First-principles data

1. SnZnF6 in R-3, -1.5% (0001) biaxial strain: r2SCAN meta-GGA static ε_r 6.1
2. sulvanite-type NbCu3S4, small electron polaron: r2SCAN meta-GGA (remark: no self-trapped carrier was found) polaron self-trapping energy 0.00 eV
3. PdC6N2H18Cl2 in C2/m: r²SCAN+rVV10 formation energy per atom -0.31 eV atom⁻¹
4. Fr2O in R-3m: r²SCAN+rVV10 cell volume per atom 34.6 A^3/atom
5. ordered Mg0.4Zn0.6Se0.2S0.8 in I-4m2, electron transport: HSE06+SOC (S²σ/τ)_max at T = 300 K 1.9 ×10¹⁰ W/(m K² s), (S²σ/τ)_max at T = 600 K 5.2 ×10¹⁰ W/(m K² s), (S²σ/τ)_max at T = 900 K 9.3 ×10¹⁰ W/(m K² s)
6. Nb3InO9 in P21: r2SCAN meta-GGA second-order elastic constant C11 213 GPa, second-order elastic constant C12 49.1 GPa, second-order elastic constant C13 58.3 GPa, second-order elastic constant C22 200 GPa, second-order elastic constant C23 24.3 GPa, second-order elastic constant C33 175 GPa
7. GaInZn2O5 in Cm: r2SCAN meta-GGA conduction-band effective mass along b 0.23 m0, electron effective mass along a 0.24 m0, effective electron mass along c* 0.26 m0; vs experiment: GaInZn2O5 (P63/mmc): electron mass 0.2 m_e (Seebeck coefficient against carrier density)
8. ordered AgGa0.5Al0.5O2 in P-3m1: r²SCAN+SOC Seebeck coefficient at zero doping and 900 K with 1/τ(E) ∝ DOS(E) -784 μV/K
9. Ca2IrPd3Ga4 in P-4m2: r2SCAN meta-GGA n(Ir 5d) per atom summed over filled states 8.2, centroid of the occupied Ir 5d PDOS (E_F = 0) -2.61 eV, n(Pd 4d) per atom summed over filled states 9.3, centroid of the occupied Pd 4d PDOS (E_F = 0) -3.63 eV, n(Ga 4s) per atom summed over filled states 1.3, centroid of the occupied Ga 4s PDOS (E_F = 0) -6.70 eV
10. 2H-WSe2 in P63/mmc, Nb_W-O_Se associate: HSE06 hybrid DFT pairing energy (p-type limit, E_F = E_v, energy released on pairing) 0.34 eV, pairing energy (E_F = E_v + E_g/2, energy released on pairing) 0.20 eV, pairing energy (n-type limit, E_F = E_c, energy released on pairing) 0.20 eV, pairing energy (neutral pair from neutral constituents, energy released on pairing) 0.34 eV
11. AlNa3F6 in R3: a learned potential, harmonic, on a structure that the potential relaxed and DFT didn't minimum optical mode frequency at Γ from a machine-learning force field (MLFF, imaginary modes negative) 107 cm^-1, MLIP highest zone-center phonon frequency without the non-analytical correction 591 cm^-1, lowest phonon frequency at cell-doubling wavevectors from a machine-learning potential (negative if imaginary) 70 cm^-1, largest imaginary phonon frequency from a machine-learning potential (given as negative, 0 if none) 0 cm^-1, phonon ω_max (MLIP) 682 cm^-1, mean phonon frequency ⟨ω⟩ (MLIP) 294 cm^-1; vs experiment: AlNa3F6 (P21/c): highest zone-centre phonon 608 cm⁻¹ (powder, 295 K, ATR infrared)
12. Sc5CBi2Sb in P4/mmm: r2SCAN meta-GGA electric field gradient V_zz at Sb -11.0 ×10²¹ V/m², η of the EFG at Sb 0.00, magnitude of C_Q(Sb) 144 MHz, frequency of the uppermost Sb NQR line 43.3 MHz
13. Fe5Si in P4/mmm, As_Si center, 1 in every 4 substituted: PBEsol+DMFT largest paramagnetic-state d-shell local moment at long times 2.093 Bohr magnetons, max. instantaneous d moment 2.479 Bohr magnetons
14. half-Heusler RuTaSb, C_Sb center: r²SCAN with HSE06 band edges emission bandwidth at 300 K for electron capture by a center of charge 0 0.27 eV
15. Y3Al3Cr2O12 in Ia-3d, (110) surface: r2SCAN meta-GGA surface energy γ 2.34 J m⁻²
16. ZrMg6Y2 in P6/mmm: r2SCAN meta-GGA ρ × λ (worst axis) 23.0 ×10⁻¹⁶ Ω m², transport spin polarisation -17 %
17. GaPtScSi in Amm2: r2SCAN meta-GGA calculated electronic band gap E_g with SOC included 0.00 eV
18. ZnAgAu2 in P4/mmm: DFT (PBEsol) (remark: doubtful) average electron speed at the Fermi level 10.91 10⁵ m/s
19. MoBi2SbO8 in Cmmm: r²SCAN+U shifted to the HSE06 gap calculated offset of the absorption onset above the band gap 0.61 eV, direct absorption edge (α = 10 μm⁻¹) 2.68 eV, direct contribution to the absorption coefficient at 589 nm 0.00 per μm, ideal solar cell efficiency for a 0.5 μm thick absorber with direct absorption only 11.7 %
20. HgAg2 in Immm: G₀W₀@r²SCAN inelastic lifetime τ of 2 eV electrons in the G0W0 approximation 14.2 fs, electron IMFP at 2 eV (G0W0) 17.6 nm, electron IMFP at 5 eV (G0W0) 4.4 nm, inelastic lifetime τ of 2 eV holes in the G0W0 approximation 13.5 fs, hole IMFP at 2 eV (G0W0) 15.5 nm
21. Ba3NiRu2Ir3As6 in F222, +2.4% biaxial strain in the (100) plane, other dimensions held: HISS electronic density of states near the Fermi level (within about 0.4 eV) 0.437 states/eV per atom
22. rhombohedral LaAlO3 in R-3c: LAK formation energy per atom -3.57 eV atom⁻¹; vs experiment: formation enthalpy -3588 kJ/mol for La2Al2O6 (298 K)
23. Sn2P2S6 in R-3: r²SCAN+rVV10 cell volume per atom 24.1 A^3/atom; vs experiment: Sn2P2S6 (P21/c): volume 22.66 Å³/atom (diffraction)
24. CaS2 in Pa-3: rev-vdW-DF2 K_0 49 GPa
25. WC(10-11) [P-6m2] on Fe3Al2Si4(001) [Cmcm]: r²SCAN+rVV10 work of interfacial separation 4.27 J m⁻², closest atomic contact across the interface 1.96 Å, contact potential difference 0.174 eV
26. GaPd2Tb in Pnma: r2SCAN meta-GGA real part ε_1 of the complex permittivity for 633 nm light -2.3, Im(ε) at 633 nm 20
27. Sn3SrSe4 in Pm: r²SCAN+rVV10 and r²SCAN Fröhlich α (electrons) 0.569, electron polaron binding energy 11 meV, electron polaron effective mass 0.22 m0, Fröhlich α (holes) 0.696, hole-polaron binding energy E_b 13 meV, polaron-renormalized hole effective mass 0.26 m0
28. Pb3CdS2Se2 in R3m: DFT-LDA calculated energy band gap 0.37 eV
29. Pb2O3 in Cmcm, hole transport: r²SCAN+SOC (remark: The undoped crystal's own electrons and holes change the coefficient by 10 μV/K or more up to 10¹⁸ per cm³ at 900 K, and the second set's often at heavier doping and lower temperature too. Those values hang on the gap, and on giving electrons and holes the same relaxation time. r2SCAN usually makes a gap too narrow. HSE06 gives these bands a gap of 1.86 eV) 900 K Seebeck coefficient when doped to 1e+18 carriers per cubic centimeter 779 μV/K, 900 K Seebeck coefficient when doped to 1e+19 carriers per cubic centimeter 631 μV/K, 900 K Seebeck coefficient when doped to 1e+20 carriers per cubic centimeter 434 μV/K, 900 K Seebeck coefficient when doped to 1e+21 carriers per cubic centimeter 240 μV/K
30. Cs2YNpS4 in P2/m: HSE06 hybrid DFT calculated energy band gap 1.81 eV
31. Fm-3m NdSb(100) on Pm-3m NbIr3(100): r²SCAN+rVV10 work of interfacial separation 2.90 J m⁻², closest atomic contact across the interface 2.73 Å, contact potential difference -1.05 eV
32. Pt5CrAs in P4/mmm: r2SCAN meta-GGA cell volume per atom 15.8 A^3/atom